DFT results

- AlGa7La2 [P-4m2]: r2SCAN unscreened Drude plasma frequency ħω_p 4.63 eV, minimum Drude plasma frequency over polarization directions 3.48 eV, first (lowest) plasmon energy 13.47 eV, localised surface plasmon Q factor (−ε1/ε2) for 633 nm light 0.20, solar absorptance of an opaque sample 34 %, fraction of daylight transmitted by a 10-nm-thick film 16 %
- copper(II) gallate (CuGa2O4) [P4122]: r2SCAN+U max. atomic-sphere spin moment ms 0.72 μB, E(best non-AM order) − E(best AM order) -12 meV per magnetic atom
- Ag2BaO2 [I41/amd], Ba on the Ag site: r2SCAN with HSE06 band edges zero-phonon line for hole capture in charge state -1 2.68 eV, relaxation energy E_rel (hole capture, initial charge -1) 1.02 eV, peak emission energy Eem for hole capture at charge -1 (if radiative) 1.66 eV, photoluminescence linewidth at 300 K for recombination of a valence-band hole with the defect in charge state -1 0.55 eV
- wurtzite ZnO [P63mc], Na on Zn's site next to S on O's site: HSE06 (3+/+) level relative to the valence band maximum 0.80 eV, (3+/+) level's depth below the conduction band minimum 1.73 eV, (+/-) level relative to the valence band maximum 0.93 eV, (+/-) level's depth below the conduction band minimum 1.60 eV
- alpha-magnesium sulfate, conduction-band electrons: r2SCAN with spin–orbit coupling thermopower at 600 K for a doping level of 1e+18 cm⁻³ -494 uV/K, thermopower at 600 K for a doping level of 1e+19 cm⁻³ -298 uV/K, thermopower at 600 K for a doping level of 1e+20 cm⁻³ -124 uV/K
- a-C:H (56 at.% C and 44 at.% H, mass density 1.779 g cm⁻³): r2SCAN+rVV10 (remark: a learned potential made the glass; this method failed its lab check; its conductivities tend to be low) κAF at 600 K 1.25 W/(m K)
- LaAuSb2 [P4/nmm]: r2SCAN volume per atom 26 Å³/atom [experiment: volume 25.66 Å³/atom (diffraction)]
- Ge2Ru [C2/m]: r2SCAN average Bader charge of Ru -0.42 e, average Bader charge of Ge 0.21 e
- Cl6CrKLi [C2]: r2SCAN+U+rVV10 shifted to the HSE06 gap calculated onset energy in excess of the band gap Eg 0.06 eV, threshold energy for direct absorption of 10 per micrometer 1.35 eV, direct-transition absorption coefficient α(589 nm) 17 per μm, ideal PCE at 0.5 μm absorber thickness (direct transitions only) 29.4 %
- Ba2In7Pt [P-4m2]: r2SCAN L* (CIELAB colour) 81, a* (CIELAB colour) 1, colour coordinate b* 1, CIELAB chroma C* 1
- AuCoGa4Sc2 [Amm2]: r2SCAN average QTAIM atomic volume of Sc 11.5 Å³, average QTAIM atomic volume of Co 16.3 Å³, average QTAIM atomic volume of Au 23.9 Å³, average QTAIM atomic volume of Ga 17.1 Å³
- BaO2Se2SrZn2 [P3m1], O vacancy defect, site 1c at 2/3 1/3 0.45: DD-RSH-CAM (remark: further charges may be stable) (2+/+) level relative to the valence band maximum 2.05 eV, (2+/+) level's depth below the conduction band minimum 1.96 eV, (+/0) level relative to the valence band maximum 2.46 eV, (+/0) level's depth below the conduction band minimum 1.55 eV
- Sr2RuGa [R3m], +0.75% biaxial strain in the (0001) plane: PET-MAD-S 1.6 (machine-learned potential) (remark: without LO-TO splitting) top zone-centre optical mode 224 cm-1
- KSb2O4H2Te2 [R-3]: r2SCAN Vzz(K) 2.69 ×10²¹ V/m², EFG asymmetry parameter η at the K site 0.73, size of the K NMR quadrupolar coupling CQ 3.92 MHz, frequency of the uppermost K NQR line 2.12 MHz
- CuNpSe4Sr [P21/m]: r2SCAN site-projected magnetic moment of Cu -0.07 μB, site-projected magnetic moment of Np 3.50 μB
- Ba4Ga6O12S [I-43m]: r2SCAN wavenumber ν̃ of the most intense IR line 718 cm-1, IIR of the strongest band 5586 km/mol, total intensity of the IR-active modes 12291 km/mol, maximum polar-mode LO frequency ωLO 773 cm-1
- sodium aluminate (NaAlO2) [Pna21]: r2SCAN size of the Al NMR quadrupolar coupling CQ 0.744 MHz, frequency of the uppermost Al NQR line 0.202 MHz
- InLuO3 [P63cm], at 600 K: r2SCAN wavenumber below which vibrational modes carry 50% of the heat current 50 cm-1, wavenumber below which vibrational modes carry 90% of the heat current 125 cm-1
- CuHfNiZn [F-43m]: r2SCAN (remark: metallic, and in good metals electrons carry most of the heat) bulk-to-shear modulus ratio 3.91, vl 4.38 km s⁻¹, shear sound velocity 1.91 km s⁻¹, average sound velocity 2.16 km s⁻¹, Debye temperature TD 267 K, lower limit of lattice thermal conductivity 0.79 W/(m K)
- KNbO4Rb2 [I-42m]: r2SCAN lowest zone-centre optic mode frequency (negative when imaginary) 55.48 cm-1, average high-frequency dielectric constant 2.476, zero-frequency electronic refractive index (directional average) 1.574, birefringence (ne − no) 0.025
- As2La6SeTe3 [C2/m]: r2SCAN+rVV10 net spin moment 0.0 Bohr magnetons per atom
- CrCuRbSTe2 [P21/m]: r2SCAN+rVV10 electron occupation of the 5s subshell per tellurium atom 1.8, mean energy of the filled tellurium 5s states measured from the Fermi level -10.98 eV, electron occupation of the 5p subshell per tellurium atom 4.7, mean energy of the filled tellurium 5p states measured from the Fermi level -2.44 eV, electron occupation of the 3p subshell per sulfur atom 4.8, mean energy of the filled sulfur 3p states measured from the Fermi level -3.13 eV
- Ti4NiGe3 [I4/mcm]: r2SCAN average QTAIM atomic volume of Ti 11.3 Å³, average QTAIM atomic volume of Ni 13.3 Å³, average QTAIM atomic volume of Ge 20.6 Å³
- GaNbO4 [C2/m], interstitial Ga: HSE06 (remark: further charges may be stable) (3+/+) level relative to the valence band maximum 2.82 eV, (3+/+) level's depth below the conduction band minimum 2.30 eV, (+/-) level relative to the valence band maximum 4.62 eV, (+/-) level's depth below the conduction band minimum 0.50 eV